Calculated properties

| formula | symmetry | system | theory | remark | result | measured |
|---|---|---|---|---|---|---|
| β-NiAl | - | - | revTPSS | - | lattice parameter along the a axis 2.861 Å | a = 2.881 Å (B2) |
| Li2CaRuCl8 | P-1 | - | r2SCAN+rVV10 | - | Ca quadrupolar coupling magnitude 3.07 MHz; highest NQR transition frequency for Ca 0.630 MHz; electric field gradient Vzz at Ru 15.3 ×10²¹ V/m²; Ru-site field-gradient asymmetry parameter 0.49; Ru quadrupolar coupling magnitude 170 MHz; highest NQR transition frequency for Ru 48.9 MHz | - |
| Au8ZnGe2 | No. 12 | - | r2SCAN meta-GGA | - | CIE 1976 lightness 88; CIE a* 0.00; b* value 5; CIELAB chroma 5 | - |
| Sc5Te8 | No. 12 | - | r2SCAN+rVV10 | - | Sc 3d orbital occupancy per atom 1.7; Te 5s orbital occupancy per atom 1.8; occupied Te 5s band center relative to the Fermi level -10.45 eV; Te 5p orbital occupancy per atom 4.6; occupied Te 5p band center relative to the Fermi level -2.00 eV | - |
| Ba3SrZn4 | P4/mmm | - | r2SCAN meta-GGA | - | modulus of rigidity 16.5 GPa; elastic modulus (E) 40.3 GPa; Poisson ratio 0.22; calculated density 4.84 g/cm^3; hydrostatic bulk modulus 24.2 GPa; AU 0.13 | - |
| ZrTiIr2Sb2 | No. 6 | - | r2SCAN shifted to the HSE06 gap | - | principal refractive index at 589 nm (axis nearly normal to the ab plane) 4.37; refractive index along the b axis at 589 nm 4.39; index of refraction at 589 nm along a principal axis tilted 6° from a 4.39 | - |
| CaUSi2O7 | C2 | - | HSE06 hybrid DFT | - | maximum absolute site-projected moment within U spheres 1.69 Bohr magnetons | - |
| YAuSnS3 | No. 62 | 119Sn nuclear gamma resonance (NGR) spectrum | r2SCAN meta-GGA | - | Sn Mössbauer isomer shift with respect to CaSnO3 or SnO2 3.31 mm/s; quadrupole splitting (QS) at the Sn site 0.80 mm/s; electric field gradient Vzz at Sn -8.71 ×10²¹ V/m²; Sn-site field-gradient asymmetry parameter 0.80 | - |
| Sn5PbSe8 | No. 12 | - | PET-MAD-S 1.6 (machine-learned potential) | doubtful: it includes the strain energy of another functional's geometry | formation enthalpy -0.41 eV atom⁻¹ | - |
| Mg2Zn2S3Te | No. 65 | - | PET-OMat-S (machine-learned potential) | without LO-TO splitting | maximum zone-center phonon frequency (no LO-TO splitting) 276 cm⁻¹ | - |
| Sr3ScP3 | P21/c | Sr on Sc's site, in the growth that favours it most | r2SCAN+rVV10 with HSE06 band edges | further charges may be stable | E_f(q = +3, EF = E_VBM) 0.57 eV; E_f(q = +2, EF = E_VBM) 1.52 eV; E_f(q = +1, EF = E_VBM) 2.61 eV; E_f(q = -1, EF = E_VBM) 2.89 eV | - |
| CuVS2 | P63/mmc | - | r2SCAN meta-GGA | - | calculated direct band gap 0.37 eV | - |
| Bi12NiO20 | No. 5 | - | HSE06 hybrid DFT | - | calculated energy band gap 0.57 eV | - |
| Ca3Mg3In2Ga | No. 189 | - | r2SCAN meta-GGA | - | N(EF) 0.61 per eV per atom | - |
| Rh2Au3Zn4 | P-3m1 | - | r2SCAN meta-GGA | - | minimum gold–zinc bond distance d_min 2.59 Å; minimum rhodium–zinc bond distance d_min 2.61 Å | - |
| (V0.25Fe0.75)2O3 | No. 167 | random substitutional alloy | r2SCAN+U | - | average vanadium–oxygen nearest-neighbour (NN) separation 2.01 Å; average iron–oxygen nearest-neighbour (NN) separation 2.04 Å | - |
| YF3 | No. 176 | oxygen dopant on a fluorine site, in the growth that favours it most | r2SCAN with HSE06 band edges | - | defect formation energy with EF halfway between the VBM and CBM 0.82 eV | - |
| Ni4Sn | No. 74 | - | r2SCAN meta-GGA | - | electric field gradient Vzz at Sn 4.71 ×10²¹ V/m²; Sn-site field-gradient asymmetry parameter 0.91 | - |
| Ca3Sc | P-3 | - | r2SCAN meta-GGA | - | calculated energy band gap 0.00 eV | - |
| FrHPo | No. 38 | - | r2SCAN+rVV10 | - | N(EF) 0.47 per eV per atom | - |
| Fe8Co2Si | No. 12 | (51-1) surface | r2SCAN meta-GGA | - | surface energy γ 2.40 J/m2 | - |
| amorphous Ge41As25Se34 | - | - | r2SCAN+rVV10 | a learned potential made the glass; this method failed its lab check; its conductivities tend to be low | harmonic Allen-Feldman heat conductivity at room temperature 0.206 W/m-K; thermal diffusivity (300 K) 0.136 mm²/s | - |
| Sr2NbWN5 | Cmc21 | at 300 K | r2SCAN meta-GGA | - | a-axis phonon thermal conductivity κph 8.4 W/m-K; b-direction phonon thermal conductivity kph 2.1 W/m-K; lattice thermal conductivity κl in the c direction 2.7 W/m-K | - |
| Ti5VRh4 | No. 123 | - | r2SCAN meta-GGA | - | average Bader volume of Ti 10.2 Å³; average Bader volume of V 16.3 Å³; average Bader volume of Rh 20.2 Å³ | - |
| BaSi | No. 63 | - | r2SCAN meta-GGA | - | calculated density 4.345 g/cm^3; mean nearest-neighbor separation 2.956 Å; lattice parameter along the a axis 5.067 Å; b lattice parameter 12.03 Å; lattice constant c 4.149 Å; mean distance d_avg of the 7 nearest atoms from the Ba site 3.465 Å | density 4.433 g/cm³ (X-ray), a = 5.028, b = 11.929, c = 4.131 Å (diffraction, on the paper's own axes) |
| Fr2KAm2Si4O14 | No. 65 | - | r2SCAN meta-GGA | - | formation enthalpy -2.81 eV atom⁻¹ | - |
| LiSrFeF6 | No. 14 | - | r2SCAN+U | - | largest local spin moment inside an integration sphere 4.06 Bohr magnetons; energy change from the most favourable altermagnetic order to the most favourable competing order -0.3 meV per magnetic atom | - |
| Hf2Ni | No. 12 | - | r2SCAN meta-GGA | - | electronic density of states N(EF) with SO coupling 0.86 per eV per atom; cohesive energy per atom with spin-orbit coupling (SOC) 5.85 eV atom⁻¹ | - |
| GaAlP2 | No. 160 | - | LAK | - | atomic volume 21.3 Å^3/atom | - |
| Sb2TeSe2 | R-3m | electrons | HSE06 + SOC | - | 300 K Seebeck coefficient when doped to 1e+18 carriers per cubic centimeter -316 μV K⁻¹; 300 K Seebeck coefficient when doped to 1e+20 carriers per cubic centimeter -93 μV K⁻¹; 300 K Seebeck coefficient when doped to 1e+21 carriers per cubic centimeter -59 μV K⁻¹ | - |
| GaO | No. 139 | (100) surface | r2SCAN meta-GGA | - | surface energy γ 0.78 J/m2 | - |
| VN(100) on CuBr(100) | - | - | r2SCAN+rVV10 | - | minimum distance across the interface d_min 1.91 Å; interface dipole Δ -0.82 eV | - |